First-principles data

Within r²SCAN+rVV10, InHf2C MAX phase is found to have a longitudinal sound speed of 4.94 km s⁻¹, a vT of 3.00 km s⁻¹ and a Debye temperature of 380 K. As measured, it has a Debye temperature of 330 K (211 MAX phase, calorimetric).
MnGeO3 (Pbca) was studied in RPBE, where its longitudinal sound speed equals 4.31 km s⁻¹, its vT equals 2.59 km s⁻¹ and its Debye temperature equals 358 K. When MnGeO3 (Pbca) is measured, the Debye temperature is 230 K (orthopyroxene (enstatite type), calorimetric, from heat capacity between 15.6 and 29 K). When MnGeO3 (ilmenite structure, R-3) is measured, the longitudinal speed of sound is 6.96 km/s (polycrystal) and the transverse speed of sound is 3.61 km/s (polycrystal).
α-W2LuKO8 was studied in PBE+D3, where its longitudinal sound speed equals 4.28 km s⁻¹, its vT equals 2.05 km s⁻¹ and its Debye temperature equals 284 K. As measured, it has a Debye temperature of 303 K (calorimetric, T^3 term of the low-temperature heat capacity).
Within rev-vdW-DF2, V2CAs (P63/mmc) is found to have a longitudinal sound speed of 7.43 km s⁻¹, a vT of 4.24 km s⁻¹ and a Debye temperature of 612 K. When V2CAs (P63/mmc) is measured, the Debye temperature is 444 K (211 MAX phase, calorimetric).
Within r²SCAN+rVV10, amorphous B50Si50 oxynitride with 15% N (remark: a learned potential made the glass; the cells have voids) is found to have a longitudinal speed of sound of 5.58 km s⁻¹ and a transverse sound velocity vt of 3.27 km s⁻¹.
Within r²SCAN+rVV10, non-crystalline 44B2O3·26.6Al2O3·12.8P2O5·16.5SiO2 (remark: a learned potential made the glass) is found to have a longitudinal speed of sound of 5.21 km s⁻¹ and a transverse sound velocity vt of 3.03 km s⁻¹.
Within r²SCAN+rVV10, non-crystalline 83.7SiO2·16.3B2O3 (remark: a learned potential made the glass; the cells have voids) is found to have a longitudinal speed of sound of 5.31 km s⁻¹ and a transverse sound velocity vt of 3.16 km s⁻¹.
hexagonal ReB2 was studied in optB88-vdW, where its longitudinal sound speed equals 7.41 km s⁻¹, its vT equals 4.61 km s⁻¹ and its Debye temperature equals 717 K. In experiments on it, the Debye temperature is 738 K (polycrystal, 300 K, from elastic constants, resonant ultrasound spectroscopy).
Within LDA, LuCo3B2 (P6/mmm) is found to have a longitudinal sound speed of 6.59 km s⁻¹, a vT of 3.77 km s⁻¹ and a Debye temperature of 579 K. Measurements on it find a Debye temperature of 476 K (calorimetric, specific heat).
non-crystalline 61.4SiO2·20.5B2O3·18.1GeO2 was studied in r²SCAN+rVV10 (remark: a learned potential made the glass; the cells have voids), where its longitudinal speed of sound equals 4.60 km s⁻¹ and its transverse sound velocity vt equals 2.74 km s⁻¹.
Within SCAN, half-Heusler LuPtBi (F-43m) is found to have a longitudinal sound speed of 3.69 km s⁻¹, a vT of 1.99 km s⁻¹ and a Debye temperature of 230 K. In the lab, it shows a Debye temperature of 190 K (cubic half-Heusler, calorimetric, specific heat).